Computed values

PBEsol run on In2CN2O2 [P63/mmc, hexagonal] finished: stiffness matrix element C33 = 223.3 GPa, stiffness matrix element C44 = 12.81 GPa, polycrystalline Poisson's ratio ν (Hill average) = 0.434, speed of sound (longitudinal, polycrystalline) = 5.391 km s⁻¹, speed of sound (shear waves, polycrystal) = 1.838 km s⁻¹, θD from the mean sound velocity = 268.5 K
PBEsol run on D03 triiron aluminide finished: stiffness matrix element C33 = 242 GPa, stiffness matrix element C44 = 158 GPa, stiffness matrix element C66 = 158 GPa [lab value: C44 = 131.7 GPa (DO3)]
PBEsol run on Co2SnGe2 [P-3m1, trigonal] finished: stiffness matrix element C33 = 325.1 GPa, stiffness matrix element C44 = 51.39 GPa, direction-averaged Drude plasma frequency = 2.860 eV, basal-plane Drude plasma energy ħω_p = 2.820 eV, bare c-axis plasma frequency ωp,c = 2.936 eV, direction-averaged ρλ = 18.92 10⁻¹⁶ Ω m²
HSE06 run on LaPdAs [I41md] finished: stiffness matrix element C33 = 185.2 GPa, stiffness matrix element C44 = 29.70 GPa, polycrystalline Poisson's ratio ν (Hill average) = 0.333, speed of sound (longitudinal, polycrystalline) = 4.385 km s⁻¹, speed of sound (shear waves, polycrystal) = 2.192 km s⁻¹, θD from the mean sound velocity = 258.9 K
optB86b-vdW run on lead germanate (Pb5Ge3O11) [P3, trigonal] finished: stiffness matrix element C33 = 92.8 GPa, stiffness matrix element C44 = 20.1 GPa, stiffness matrix element C66 = 21.0 GPa [lab value: C33 = 93 GPa (298 K, ultrasonic pulse superposition), C44 = 22.4 GPa (298 K, ultrasonic pulse superposition), C66 = 21.3 GPa (298 K, ultrasonic pulse superposition)]
PBEsol run on BaPtAl3 [I4mm, tetragonal] finished: stiffness matrix element C33 = 124.1 GPa, stiffness matrix element C44 = 42.56 GPa, polycrystalline Poisson's ratio ν (Hill average) = 0.299, speed of sound (longitudinal, polycrystalline) = 4.368 km s⁻¹, speed of sound (shear waves, polycrystal) = 2.338 km s⁻¹, θD from the mean sound velocity = 278.9 K
HSE06 run on Hf5Hg [P4/mmm, tetragonal] finished: stiffness matrix element C33 = 152.5 GPa, stiffness matrix element C44 = 97.49 GPa, polycrystalline Poisson's ratio ν (Hill average) = 0.275, speed of sound (longitudinal, polycrystalline) = 3.748 km s⁻¹, speed of sound (shear waves, polycrystal) = 2.089 km s⁻¹, θD from the mean sound velocity = 246.0 K
BLYP run on antifluorite diberyllium boride finished: stiffness matrix element C33 = 257 GPa, stiffness matrix element C44 = 138 GPa, stiffness matrix element C66 = 138 GPa
PBEsol run on Hf2TaC3 [I4/mmm, tetragonal] finished: stiffness matrix element C33 = 633.8 GPa, stiffness matrix element C44 = 195.4 GPa, direction-averaged Drude plasma frequency = 5.635 eV, basal-plane Drude plasma energy ħω_p = 5.547 eV, bare c-axis plasma frequency ωp,c = 5.808 eV, direction-averaged ρλ = 12.63 10⁻¹⁶ Ω m²
PBEsol run on CaRh2GaGe [I4mm, tetragonal] finished: stiffness matrix element C33 = 163.6 GPa, stiffness matrix element C44 = 46.89 GPa, direction-averaged Drude plasma frequency = 4.480 eV, basal-plane Drude plasma energy ħω_p = 4.038 eV, bare c-axis plasma frequency ωp,c = 5.254 eV, direction-averaged ρλ = 14.63 10⁻¹⁶ Ω m²
r²SCAN0 run on zinc-blende mercury telluride finished: stiffness matrix element C33 = 57.2 GPa, stiffness matrix element C44 = 23.4 GPa, stiffness matrix element C66 = 23.4 GPa [lab value: C44 = 22.2 GPa]
PBEsol run on Hf5Se4 [I4/m, tetragonal] finished: stiffness matrix element C33 = 171.0 GPa, stiffness matrix element C44 = 70.99 GPa, polycrystalline Poisson's ratio ν (Hill average) = 0.270, speed of sound (longitudinal, polycrystalline) = 3.917 km s⁻¹, speed of sound (shear waves, polycrystal) = 2.198 km s⁻¹, θD from the mean sound velocity = 265.9 K
vdW-DF3-opt2 run on K [Im-3m] finished: stiffness matrix element C33 = 4.4 GPa, stiffness matrix element C44 = 2.9 GPa, stiffness matrix element C66 = 2.9 GPa [lab value: C44 = 1.88 GPa (cubic, single crystal, 295 K)]
PBEsol run on Hf2CuC [P63/mmc, hexagonal] finished: stiffness matrix element C33 = 202.6 GPa, stiffness matrix element C44 = 26.62 GPa, polycrystalline Poisson's ratio ν (Hill average) = 0.353, speed of sound (longitudinal, polycrystalline) = 4.279 km s⁻¹, speed of sound (shear waves, polycrystal) = 2.037 km s⁻¹, θD from the mean sound velocity = 276.5 K
vdW-DF3-opt2 run on lithium fluoride (LiF) [Fm-3m, cubic] finished: stiffness matrix element C33 = 129 GPa, stiffness matrix element C44 = 63.5 GPa, stiffness matrix element C66 = 63.5 GPa [lab value: C44 = 62 GPa (single crystal)]
r²SCAN run on Sc4AgNi2Mg [R-3m, rhombohedral] finished: stiffness matrix element C33 = 117.1 GPa, stiffness matrix element C44 = 23.80 GPa, polycrystalline Poisson's ratio ν (Hill average) = 0.366, speed of sound (longitudinal, polycrystalline) = 4.987 km s⁻¹, speed of sound (shear waves, polycrystal) = 2.294 km s⁻¹, θD from the mean sound velocity = 292.2 K